Simulation summary

[PET-OMAD-S (machine-learned potential)] zinc-blende BP (F-43m): coefficient of linear expansion at room temperature averaged over the three principal axes = 2.782 ppm/K, heat-capacity-weighted average of the mode Grüneisen parameters at room temperature = 0.613, isobaric heat capacity Cp at room temperature = 30.24 J/(mol K), entropy at 298.15 K = 21.52 J/(mol K) [expt.: linear thermal expansion coefficient = 3.65 10⁻⁶/K (zincblende), heat capacity = 29.6 J/(mol K) (cubic), standard entropy = 27 J/(mol K)]
[r2SCAN, harmonic, at constant volume] tetragonal NaYCu2O4 (P4/mmm, no. 123): lattice specific heat at 298 K in the harmonic approximation (r2SCAN) = 165.6 J/(mol K)
[PBEsol, quasi-harmonic to first order, at constant pressure, with the electrons' part, if any] Tl4Te3 (I-43d): molar heat capacity Cp at room temperature using the PBEsol functional = 186.2 J/(mol K)
[PET-MAD corrected by r2SCAN, by thermodynamic integration] orthorhombic Na2ZnF4 (Pbam, no. 55): m.p. = 872 K, ΔH_fus (DFT-corrected potential) = 67.9 kJ/mol, ΔV_fus/V (interatomic potential with DFT correction) = 11.8 %
[PET-MAD, by thermodynamic integration] hexagonal Zr5BSb3 (P6_3/mcm, no. 193): Tm (universal MLIP) = 2329 K, uMLIP-predicted latent heat of melting = 353.7 kJ/mol, volume change on melting (universal potential) = 10.7 %
[PBEsol, harmonic, at constant volume] stannite Cu2CdSiTe4 (I-42m, no. 121), element: Cu: PBEsol harmonic phonon heat capacity CV at 298 K = 189.6 J/(mol K)
[r2SCAN, harmonic, at constant volume] tetragonal Hf3GeO8 (I-42m, no. 121): lattice specific heat at 298 K in the harmonic approximation (r2SCAN) = 220 J/(mol K)
[PET-OMat, harmonic (on a structure that the potential relaxed and DFT didn't)] ScIrH3 (P-3m1), element: H: ω_upper/ω_lower of the lowest phonon gap (MLIP, 1 if none) = 1.15, EZP (ML potential) = 130.5 meV atom⁻¹, vibrational contribution to the entropy at T = 298 K (ML potential) = 77.5 J/(mol K), MLIP harmonic CV(298 K) = 70.0 J/(mol K), H-projected average phonon frequency ⟨ω⟩ (ML potential) = 1053 cm^-1, MLIP-predicted per-axis RMS thermal displacement of H atoms at 298 K = 0.166 Å
[PET-OMAD-S (machine-learned potential)] γ''-NbNi3 (I4/mmm, no. 139): wavenumber of the lowest-lying optical phonon at the Brillouin zone centre (negative if imaginary) = 182.2 cm^-1, coefficient of linear expansion at room temperature averaged over the three principal axes = 10.67 ppm/K, linear thermal expansivity normal to the c-axis at room temperature = 6.584 ppm/K, CTE ∥ c at room temperature = 18.85 ppm/K, heat-capacity-weighted average of the mode Grüneisen parameters at room temperature = 2.095, isobaric heat capacity Cp at room temperature = 94.56 J/(mol K)
[GGA-PBEsol] NbFeSb half-Heusler, external pressure of 6 GPa: wavenumber of the lowest-lying optical phonon at the Brillouin zone centre (negative if imaginary) = 224.1 cm^-1, coefficient of linear expansion at room temperature averaged over the three principal axes = 5.594 ppm/K, heat-capacity-weighted average of the mode Grüneisen parameters at room temperature = 1.556, isobaric heat capacity Cp at room temperature = 68.34 J/(mol K), entropy at 298.15 K = 80.22 J/(mol K) [expt.: NbFeSb (F-43m) at ambient pressure: linear thermal expansion coefficient = 8 10⁻⁶/K (powder, 300 to 1073 K, high-temperature XRD in He)]
[harmonic phonons (r2SCAN+U, with PBEsol+U's Born charges)] orthorhombic FeHF4 (Imma, no. 74): first phononic bandgap edge ratio f_upper/f_lower from r2SCAN+U (1 when there is no gap) = 5.38, E_ZPE (r²SCAN+U) = 90.5 meV atom⁻¹, S_vib (298 K, r2SCAN+U) = 127.2 J/(mol K), r2SCAN+U harmonic constant-volume heat capacity at 298 K = 117.6 J/(mol K)
[PET-OMAD-S (machine-learned potential)] pyrite-type RhSe2 (Pa-3, no. 205): wavenumber of the lowest-lying optical phonon at the Brillouin zone centre (negative if imaginary) = 85.29 cm^-1, coefficient of linear expansion at room temperature averaged over the three principal axes = 10.13 ppm/K, heat-capacity-weighted average of the mode Grüneisen parameters at room temperature = 1.731, isobaric heat capacity Cp at room temperature = 72.15 J/(mol K), entropy at 298.15 K = 101.28 J/(mol K)